Computed values

Within r2SCAN, SrCaMgIn (F-43m) is found to have a σ<sub>abs</sub>/V for a small spherical nanoparticle in water at λ = 400–700 nm of 25 μm²/μm³ and a σ<sub>abs</sub>/V for a small spherical nanoparticle in water at λ = 700–1350 nm of 7.9 μm²/μm³. Holes in Er<sub>2</sub>O<sub>2</sub>(CN<sub>2</sub>) (P-3m1) was studied in r2SCAN+SOC, where its absolute Seebeck coefficient S(T = 300 K) at doping level N = 1e+18 cm⁻³ equals 722 uV/K, its absolute Seebeck coefficient S(T = 300 K) at doping level N = 1e+19 cm⁻³ equals 524 uV/K, its absolute Seebeck coefficient S(T = 300 K) at doping level N = 1e+20 cm⁻³ equals 326 uV/K and its absolute Seebeck coefficient S(T = 300 K) at doping level N = 1e+21 cm⁻³ equals 136 uV/K. Within r2SCAN+DMFT at 600 K with a fixed double counting, paramagnetic, TiNi<sub>2</sub> (I4/mmm) is found to have a DMFT-calculated electronic gap of the paramagnet of 0.0 eV, a mass renormalisation factor within DMFT of 1.22, a DMFT Sommerfeld coefficient per mole of formula units of 6.2 mJ/(mol K²), an instantaneous on-site magnetic moment m<sub>inst</sub> (DMFT) of 1.58 μ_B and a DMFT local moment m<sub>loc</sub> on long timescales of 0.09 μ_B. CsGd<sub>2</sub>CuSe<sub>3</sub>S (Cmcm) was studied in r2SCAN+rVV10, where its shortest Cu–S bond length equals 2.35 angstrom, its shortest Cu–Se bond length equals 2.45 angstrom, its shortest Gd–S bond length equals 2.73 angstrom, its shortest Gd–Se bond length equals 2.84 angstrom and its shortest Cs–S bond length equals 3.37 angstrom. V<sub>O</sub><sup>0</sup> in alpha-Sr<sub>2</sub>VO<sub>4</sub> (4c site (0, 0.5, 0), under O-rich conditions) was studied in r2SCAN+U, where its E<sub>f</sub> equals 4.81 eV. S<sub>O</sub> in A-site-ordered perovskite CaMn<sub>3</sub>V<sub>4</sub>O<sub>12</sub> (1 of 24 replaced) was studied in HISS, where its M<sub>tot</sub> per cell equals 38 μ_B and its largest local spin magnetic moment μ<sub>spin</sub> equals 3.866 μ_B. A randomly substituted solid solution of Cu<sub>3</sub>AsS<sub>3.583</sub>Se<sub>0.417</sub> (I-42m) was studied in r2SCAN, where its cell volume per atom equals 18.4 Å³ per atom. Within r2SCAN, Yb<sub>4</sub>OCl<sub>6</sub> (P6<sub>3</sub>mc) (calculated at 300 K) is found to have a median heat-carrier MFP of 16 nm, a median speed of heat-carrying phonons of 1.5 km/s and a τ<sub>median</sub> of heat-conducting phonons of 10 ps. Within r2SCAN+rVV10, C<sub>12</sub>H<sub>8</sub>CuN<sub>2</sub>O<sub>4</sub> (Cc) is found to have an elastic stiffness C11 of 19.9 GPa, an elastic stiffness C12 of 22.1 GPa, an elastic stiffness C13 of 17.7 GPa, an elastic stiffness C22 of 67.2 GPa, an elastic stiffness C23 of 45.7 GPa and an elastic stiffness C33 of 39.4 GPa. Cu<sub>4</sub>Au<sub>2</sub>Ga (Cmmm) was studied in r2SCAN, where its Drude plasma energy ħΩ_p equals 6.29 eV, its RMS Fermi velocity equals 7.87 ×10⁵ m/s, its ρ<sub>0</sub> × λ equals 10.5 ×10⁻¹⁶ Ω m², its minimum plasma energy ħω_p equals 5.49 eV, its maximum Drude plasma frequency equals 7.00 eV and its resistivity–mean free path product along the best axis equals 8.96 ×10⁻¹⁶ Ω m². Within r2SCAN, Y on BAs(110) is found to have an areal energy density of the interface of -2.73 J/m^2. Within r2SCAN, TiSn(PO4)2 (P21/m) (at 600 K) is found to have a median heat-carrier MFP of 5.5 nm, a median speed of heat-carrying phonons of 2.4 km/s and a τ<sub>median</sub> of heat-conducting phonons of 2.0 ps. Within rev-vdW-DF2, a nanosheet of Re<sub>2</sub>S<sub>3</sub>Se (P-1) (1 ML) is found to have a hole conductivity effective mass (directional harmonic mean) of 0.875 m_e. vacancy-ordered double perovskite Cs<sub>2</sub>TeCl<sub>6</sub> was studied in r2SCAN+rVV10, where its highest phonon frequency ω<sub>max</sub> equals 291 cm^-1, its highest zone-center longitudinal optical phonon frequency equals 290 cm^-1, its mean phonon frequency equals 122 cm^-1, its T<sub>D</sub> derived from the average phonon frequency equals 233 K, its widest phononic band gap equals 76 cm^-1 and its phonon zero-point energy E<sub>ZP</sub> equals 22.6 meV atom⁻¹. In the lab, TiO2 (P42/mnm) shows a volume of 10.41 Å³/atom (diffraction). Within r2SCAN+U, hollandite TiO<sub>2</sub> is found to have a cell volume per atom of 12.9 Å³ per atom. Ba2UPuO6 (I4/m) was studied in r2SCAN+U, where its electron effective mass m* equals 1.90 m_e. La<sub>3</sub>Mn<sub>2</sub>Sb<sub>3</sub>O<sub>14</sub> (R-3m) was studied in r2SCAN+U shifted to the HSE06 gap, where its calculated E<sub>onset</sub> − E<sub>g</sub> equals 0.90 eV, its direct absorption onset at α = 10 μm⁻¹ equals 5.08 eV, its direct-transition absorption coefficient α(589 nm) equals 0.00 per μm and its ideal PCE at 0.5 μm absorber thickness (direct transitions only) equals 3.4 %. Within HSE06, TbB<sub>3</sub>O<sub>6</sub> (Pbcn) (remark: 4f levels left out) is found to have a calculated smallest direct band-gap energy E<sub>g</sub>,dir of 7.28 eV. Within r2SCAN+rVV10 with HSE06 band edges, monoclinic SiAs is found to have a p-type pinning energy E<sub>pin</sub>(p) − E<sub>VBM</sub> of -0.58 eV and an n-type doping limit below the CBM of -0.33 eV. Zn<sub>5</sub>Te<sub>4</sub>Se (P3m1) was studied in r2SCAN+rVV10 and r2SCAN, where its dimensionless Fröhlich coupling strength for electrons equals 0.339, its conduction-band polaron binding energy equals 9.0 meV, its polaron-renormalized electron effective mass equals 0.19 m_e, its hole Fröhlich coupling constant equals 0.771 and its h⁺ polaron binding energy equals 21 meV. MgIn2Ga3 (C2/c) was studied in r2SCAN, where its lightness (L*) equals 95, its a* coordinate in CIELAB color space equals 0.00, its CIELAB b* equals -1 and its CIELAB chroma C* equals 1. CaLaTe<sub>2</sub> (P4/mmm) was studied in HSE06, where its cell volume per atom equals 33.1 Å³ per atom. Within r2SCAN, NaLi2Sb3S6 (C2/m) is found to have a magnitude of C<sub>Q</sub>(Li) of 0.068 MHz and a highest nuclear quadrupole resonance frequency of lithium of 0.037 MHz. Within WC, zinc-blende SiGe (P = 1.5 GPa) is found to have a cell volume per atom of 21.1 Å³ per atom. Within r2SCAN+rVV10, C<sub>14</sub>H<sub>14</sub>BrNO (P-1) is found to have a cell volume per atom of 9.6 Å³ per atom. Mn<sub>Mg</sub> in CaMgGe<sub>2</sub>O<sub>6</sub> (C2/c) was studied in r2SCAN with HSE06 band edges, where its E<sub>ZPL</sub> (hole capture, initial charge 0) equals 2.87 eV, its lattice relaxation energy for hole capture by the 0 charge state equals 1.17 eV, its average phonon energy for hole capture in charge state 0 equals 66 meV, its Huang–Rhys factor (lower bound) for hole capture in the 0 charge state equals 17.7, its classical hole capture barrier (q = 0) equals 0.62 eV and its PL band maximum ħω_max for radiative capture of a VBM hole in charge state 0 equals 1.70 eV. CuSbOSe (Aem2) was studied in r2SCAN, where its electron density-of-states effective mass equals 0.41 m_e, its effective density of states for electrons at room temperature equals 6.5e+18 cm^-3, its splitting between the lowest and second-lowest conduction bands equals 0.28 eV, its hole mass equals 1.1 m_e, its hole density-of-states effective mass equals 1.9 m_e and its N<sub>V</sub> (300 K) equals 6.7e+19 cm^-3. La<sub>4</sub>As<sub>2</sub>Cl<sub>3</sub> (P-3m1) was studied in r2SCAN+rVV10, where its V<sub>zz</sub> at the As nucleus equals 1.54 ×10²¹ V/m², its asymmetry parameter of the electric field gradient at As equals 0.00, its magnitude of C<sub>Q</sub>(As) equals 11.6 MHz and its highest nuclear quadrupole resonance frequency of arsenic equals 5.80 MHz. V<sub>S</sub> in AcSF (P4/nmm) (in the growth environment that most promotes this defect) was studied in r2SCAN with HSE06 band edges (remark: further charges may be stable), where its formation energy E<sub>f</sub> of the defect with charge +2 for a Fermi level at the top of the valence band equals -4.71 eV and its formation energy E<sub>f</sub> of the defect with charge +1 for a Fermi level at the top of the valence band equals -2.25 eV. Within r2SCAN, Hf<sub>14</sub>ZrMoO<sub>32</sub> (P1) is found to have an enthalpy of formation of -3.68 eV/atom. RhAl<sub>5</sub> (P-62m) was studied in PBEsol (remark: doubtful), where its ω<sub>p</sub> ∥ c equals 4.887 eV. Within r2SCAN, Ca<sub>2</sub>MgAg<sub>4</sub>Ga<sub>3</sub> (P-4m2) is found to have a 450 nm reflectance of 57 %, a 550 nm reflectance of 78 %, a 633 nm reflectance of 80 % and a 650 nm reflectance of 80 %.